First-principles data

| Formula | Space group | Case | Functional | Remark | Result | measured |
|---|---|---|---|---|---|---|
| HP2-SiS2 | P21/c | P on Si's site, site 4e at 0.2 0.13 0.66 | r2SCAN with HSE06 band edges | - | emission bandwidth at room temperature for hole capture by a center of charge 0 0.59 eV | - |
| P4/nmm NdSF(001) on P31c Si3N4(10-10) | - | - | r2SCAN+rVV10 | - | interface separation energy 0.96 J/m²; shortest interfacial contact distance 2.22 Å; dipole-induced potential shift at the interface -0.06 eV | - |
| a-Pr$_{0.7}$Al$_{0.3}$O$_{1.5}$/Ge$_{7}$Sn interface | - | - | r2SCAN with hybrid band edges | a learned potential made the glass; this method failed its lab check; 4f levels left out | conduction band discontinuity (barrier for electrons) 3.337 eV; valence band discontinuity (barrier for holes) 1.992 eV | - |
| RbNaNbCl$_{6}$ | No. 163 | - | r2SCAN+rVV10 | - | effective density of states in the valence band at room temperature 2e+20 cm⁻³; energy offset ΔE to the next same-spin valence band 0.00 eV; energy offset to the valence-band maximum of the other spin channel 2.59 eV | - |
| In2Se2S | I41md | - | r2SCAN+rVV10 shifted to the HSE06 gap | - | computed energy difference ΔE (absorption onset minus band gap) 0.04 eV; photon energy hν at the 10 per micron onset of direct absorption 3.44 eV; direct optical absorption coefficient α at λ = 589 nm 0.00 per μm; theoretical maximum power conversion efficiency of a 0.5 μm thick solar cell from direct absorption 13.8 % | - |
| FeCo2Ga | Fm-3m | - | DFT (r2SCAN) | - | DOS near E$_{F}$ (about ±0.4 eV) 0.455 states/eV per atom; spin polarisation in the vicinity of the Fermi level -18.43 %; largest atomic spin magnetic moment 2.914 μ_B | - |
| YInSe$_{3}$ | No. 160 | - | DFT (r2SCAN) | - | bulk modulus B$_{0}$ 28 GPa | - |
| ScNi7 | P-6m2 | Zn substituting for Ni (site 3 of 3), 1 in 21 | DFT-PBEsol | - | unit-cell edge length a 5.049 Å; c lattice constant 4.116 Å; average nearest-neighbor distance at the 12-coordinate dopant site 2.549 Å; volume change per atom 0.863 % | - |
| C$_{11}$H$_{15}$NO$_{5}$ | No. 2 | - | hybrid DFT (HSE06) | - | computed smallest direct band-gap energy E$_{g}$,dir 3.42 eV; computed fundamental gap including spin–orbit effects 3.42 eV | - |
| MgBeGeO$_{4}$ | No. 82 | - | DFT (r2SCAN) | - | hole effective mass m$_{h}$* in the (001) plane 3.5 m₀; hole effective mass along [001] 16 m₀ | - |
| CsCl-type lanthanum antimonide | - | - | DFT (r2SCAN) | - | atomic volume 31.3 Å³/atom | LaSb (Fm-3m): volume = 34.17 Å³/atom (diffraction) |
| Mn$_{2}$Pt$_{3}$Ni$_{2}$ | No. 8 | - | optPBE-vdW | doubtful: it includes the strain energy of another functional's geometry | E$_{form}$ -0.12 eV/atom | - |
| K$_{2}$ZnP$_{4}$O$_{12}$ | No. 9 | - | DFT (r2SCAN) | - | energy above the hull (EAH) 5 meV/atom; crystal binding energy relative to isolated atoms 5.02 eV/atom; crystal density 2.94 g/cc | - |
| Pb$_{3}$S$_{2}$Te | No. 164 | - | PET-OMAD-S (machine-learned potential) | - | E$_{form}$ -0.48 eV/atom | - |
| Sc4SnGeC2 | P-6m2 | - | DFT (r2SCAN) | - | E$_{form}$ -0.77 eV/atom | - |
| fluorite-type calcium fluoride | - | migration of the hydrogen interstitial, charge state +1 | hybrid DFT (HSE06) | this method missed its lab check | migration energy barrier for 3D percolation 0.52 eV | - |
| Cr3Si-type V$_{3}$Ni | - | - | r2SCAN+rVV10 | - | crystal density 7.09 g/cc; formation energy with respect to competing phases -40 meV/atom; crystal binding energy relative to isolated atoms 5.10 eV/atom; density of states at the Fermi level 0.98 per eV per atom | - |
| ZnGeAs$_{2}$ (zinc germanium arsenide) | No. 55 | - | r2SCAN+rVV10 | - | atomic volume 22.8 Å³/atom | ZnGeAs2 (I-42d): volume = 22.40 Å³/atom (diffraction) |
| Ba$_{2}$CoO$_{3}$ | No. 71 | - | HISS | doubtful | atomic volume 16.6 Å³/atom | - |
| BaPt$_{5}$Ge$_{3}$ | No. 63 | - | DFT (r2SCAN) | - | distance between the nearest platinum and germanium atoms 2.38 Å; distance between the nearest barium and germanium atoms 3.45 Å | - |
| K6SrBr8 | Fm-3m | - | DFT (r2SCAN) | - | crystal density 2.76 g/cc; formation energy with respect to competing phases 5 meV/atom; crystal binding energy relative to isolated atoms 3.24 eV/atom | - |
| C$_{14}$H$_{19}$N$_{7}$ | No. 2 | - | r2SCAN+rVV10 | - | m$_{e}$* 7.10 m₀ | - |
| Sr$_{2}$Cu$_{2}$ZnO$_{2}$Se$_{2}$ | No. 139 | hole carriers | r2SCAN + SOC | The undoped crystal's own electrons and holes change the coefficient by 10 μV/K or more up to 10¹⁸ per cm³ at 900 K, and the second set's often at heavier doping and lower temperature too. Those values hang on the gap, and on giving electrons and holes the same relaxation time. r2SCAN usually makes a gap too narrow. HSE06 gives these bands a gap of 1.86 eV | absolute Seebeck coefficient S(T = 900 K) at doping level N = 1e+18 cm⁻³ 708 uV/K; absolute Seebeck coefficient S(T = 900 K) at doping level N = 1e+19 cm⁻³ 549 uV/K; absolute Seebeck coefficient S(T = 900 K) at doping level N = 1e+20 cm⁻³ 353 uV/K; absolute Seebeck coefficient S(T = 900 K) at doping level N = 1e+21 cm⁻³ 166 uV/K | - |
| Cs$_{2}$InNpBr$_{6}$ | No. 59 | - | r2SCAN+U | - | Bader partial charge averaged over Cs sites 0.89 e; Bader partial charge averaged over In sites 0.76 e; Bader partial charge averaged over Np sites 1.97 e; Bader partial charge averaged over Br sites -0.75 e | - |
| Te$_{3}$SeO$_{8}$ | No. 5 | at 8 GPa | PET-MAD-S 1.6 (machine-learned potential) | - | lowest zone-center optical phonon frequency (negative if imaginary) 75.83 cm^-1 | - |
| CsGaTe$_{2}$ | No. 140 | - | r2SCAN+rVV10 | - | atomic volume 36.5 Å³/atom | CsGaTe2 (C2/c): volume = 38.40 Å³/atom (diffraction) |
| Co$_{2}$AlSi$_{2}$ (01$\bar{1}$1)/ScAl$_{3}$ (100) interface | - | - | r2SCAN+rVV10 | - | interface separation energy 2.65 J/m²; shortest interfacial contact distance 2.34 Å; work function of the film minus that of the substrate 0.31 eV | - |
| CeO$_{2}$ (111)/La$_{3}$TaO$_{7}$ (110) interface | - | - | r2SCAN+rVV10 | - | interface separation energy 1.22 J/m²; shortest interfacial contact distance 2.09 Å; dipole-induced potential shift at the interface 1.55 eV | - |
| Sr2PdSnO6 | P21/c | - | hybrid DFT (HSE06) | - | computed energy band gap 2.00 eV | - |
| TiSn$_{2}$S$_{2}$Te$_{2}$Se$_{2}$ | No. 12 | - | r2SCAN+D3(BJ) | doubtful: it includes the strain energy of another functional's geometry | E$_{form}$ -0.58 eV/atom | - |
| ordered Mg$_{0.25}$Zn$_{0.75}$F$_{2}$ | No. 8 | - | r2SCAN shifted to the HSE06 gap | - | photon energy hν at the 1 per micron onset of direct absorption 7.45 eV; computed energy difference ΔE (absorption onset minus band gap) 0.88 eV; photon energy hν at the 10 per micron onset of direct absorption 8.16 eV; direct optical absorption coefficient α at λ = 589 nm 0.00 per μm; theoretical maximum power conversion efficiency of a 0.5 μm thick solar cell from direct absorption 0.0 % | - |
| KAuF6 | R-3m | - | DFT (r2SCAN) | - | EFG V$_{zz}$ (K) 0.31 ×10²¹ V/m²; K quadrupolar asymmetry parameter η$_{Q}$ 0.00; absolute value of eQV_zz/h at the potassium nucleus 0.457 MHz; highest ν$_{NQR}$(K) 0.229 MHz; EFG V$_{zz}$ (F) 29.0 ×10²¹ V/m²; F quadrupolar asymmetry parameter η$_{Q}$ 0.07 | - |